When ilmenite-type ZnTiO₃ (at 600 kelvin) is calculated with r2SCAN, the heat-carrier mean free path (median) is 12 nm, the median speed of heat-carrying phonons is 3.8 km/s and the median relaxation time τ of the heat carriers is 2.7 ps.
When Ag₄HgSi₂S₇ (110) (space group No. 9) is calculated with r2SCAN, the γ_surf is 0.3 J/m2.
We ran r2SCAN on Sc₂ZrCo (space group No. 63) and found that its plasma frequency ω_p is 2.77 eV, its RMS Fermi velocity is 2.74 ×10⁵ m/s, its resistivity–mean free path product (ρλ) is 19.2 ×10⁻¹⁶ Ω m², its plasma frequency along the direction where it is lowest is 1.45 eV, its largest intraband plasma frequency is 3.97 eV and its ρλ along the most favorable axis is 9.93 ×10⁻¹⁶ Ω m².
When TlYFeCl₆ (space group No. 5) is calculated with r2SCAN+U+rVV10, the effective mass of holes in the a direction is 8.0 m_e, the effective mass of holes along c* is 43 m_e and the m_h* along b is 43 m_e.
When holes in Ca2ZrSi4O12 (space group P21/m) is calculated with r2SCAN + spin-orbit coupling, the maximum PF/τ at 300 K is 7.7 ×10¹⁰ W/(m K² s), the maximum PF/τ at 600 K is 10 ×10¹⁰ W/(m K² s) and the maximum PF/τ at 900 K is 12 ×10¹⁰ W/(m K² s).
When Ca₂Pd₄Ga₃Si (space group No. 115) is calculated with r2SCAN, the E_form is -0.7 eV atom⁻¹.
We ran r2SCAN on CoReN₂ (space group No. 194) and found that its theoretical density is 11.88 g/cm^3, its E_hull (compound itself excluded from the hull) is 112 meV per atom, its cohesive energy per atom is 5.39 eV atom⁻¹ and its electronic density of states at the Fermi level N(E_F) is 0.29 per eV per atom.
When TiCrIr2 (space group I4/mmm) is calculated with r2SCAN, the theoretical density is 14.05 g/cm^3, the E_hull (compound itself excluded from the hull) is 34 meV per atom, the cohesive energy per atom is 6.21 eV atom⁻¹ and the electronic density of states at the Fermi level N(E_F) is 0.61 per eV per atom.
When SrScAsO (space group No. 26) is calculated with r2SCAN, the electric field gradient (EFG) V_zz at oxygen nuclei is -0.76 ×10²¹ V/m², the asymmetry parameter of the electric field gradient at O is 0.62, the O NQCC (absolute value) is 0.471 MHz and the highest O NQR frequency is 0.133 MHz.
We ran r2SCAN + spin-orbit coupling on electrons in MgS (space group R3m) and found that its Seebeck coefficient α for a doping density of 1e+18/cm³ at 600 K is -421 μV/K, its Seebeck coefficient α for a doping density of 1e+19/cm³ at 600 K is -229 μV/K and its Seebeck coefficient α for a doping density of 1e+20/cm³ at 600 K is -85 μV/K.
We ran r2SCAN on MoMn₄Ga (space group No. 216) and found that its largest on-site spin moment (sphere-integrated) is 2.25 μB and its energy of the most stable non-altermagnetic spin configuration with respect to the most stable altermagnetic one is -47 meV per magnetic atom.
When RbSb2 (space group C2/m) is calculated with GW (G0W0 from r2SCAN), the calculated minimum vertical gap between the valence and conduction bands is 1.51 eV, the quasiparticle renormalization factor Z at the VBM is 0.75, the quasiparticle residue at the bottom of the conduction band is 0.77, the calculated E_g^SOC is 1.11 eV and the calculated E_g^dir (with SOC) is 1.47 eV.
When the point defect Hᵢ in YZnPO (space group No. 166) is calculated with HSE06, the (1+/1-) level relative to the valence band maximum is 0.24 eV and the (1+/1-) level's depth below the conduction band minimum is 1.80 eV.
We ran r2SCAN on SrGa₂SnO₆ (space group No. 148) and found that its electron polaron coupling constant α is 1.90, its electron-polaron binding energy E_b is 122 meV, its effective mass of the electron polaron is 0.52 m_e and its ⟨ħω_LO⟩ is 62 meV.
We ran rev-vdW-DF2 on BN (space group P-6m2) (-1.5% uniaxial strain along [1-100]) and found that its atomic volume is 9 Å3/atom. Experiment gives unstrained BN (F-43m) a volume of 5.91 Å³/atom (diffraction).
When CuTaS₃ (space group No. 62) is calculated with r2SCAN, the electric field gradient (EFG) V_zz at copper nuclei is 3.25 ×10²¹ V/m², the asymmetry parameter of the electric field gradient at Cu is 0.54, the Cu NQCC (absolute value) is 17.3 MHz, the highest Cu NQR frequency is 9.06 MHz, the electric field gradient (EFG) V_zz at tantalum nuclei is -10.1 ×10²¹ V/m² and the asymmetry parameter of the electric field gradient at Ta is 0.40.
We ran r2SCAN on Ti₂NbFe (space group No. 123) and found that its Ti magnetic moment is -0.34 μB and its Fe magnetic moment is 1.33 μB.
When AuGaTe₄ (space group No. 12) is calculated with r2SCAN+rVV10, the ρλ product along the least favorable axis is 67.2 ×10⁻¹⁶ Ω m².
When OsOCl₂ (space group No. 71) is calculated with r2SCAN+rVV10, the effective mass of electrons along the crystallographic b axis is 0.11 m_e, the m_e* along a is 12 m_e and the electron effective mass m_e* along the c direction is 19 m_e.
We ran the Bethe-Salpeter equation (on r2SCAN's bands) on Li₃AlF₆ (space group No. 146) and found that its S_1 exciton binding energy (BSE) is 2.044 eV, its first bright exciton energy above S_1 is 0.000 meV, its E(first non-dark singlet) − E(S_1) is 0.000 meV, its first bright exciton's total oscillator strength is 0.12 per nm³, its polarization-maximized oscillator strength of the lowest bright excitonic transition is 0.2 per nm³ and its singlet–triplet energy gap ΔE_ST is 319.1 meV.
When RbVO₃ (space group No. 57) is calculated with r2SCAN, the energy above the hull (EAH) is 0.0 meV per atom, the cohesive energy per atom is 5.33 eV atom⁻¹ and the theoretical density is 3.56 g/cm^3.
When ErZn₂ (001) (space group No. 74) (terminated by 2 Zn over Er) is calculated with r2SCAN, the perpendicular relaxation of the outermost zinc atoms away from the slab's central plane is -0.12 Å.
When C₁₃H₁₃NO₆ (space group No. 2) is calculated with r2SCAN+rVV10, the E_form is -0.3 eV atom⁻¹.
We ran r2SCAN with HSE06 band edges on La vacancy in La2Zr2O7 (space group Fd-3m) (in the growth that favours it most) and found that its E_form (E_F at midgap) is 0.40 eV.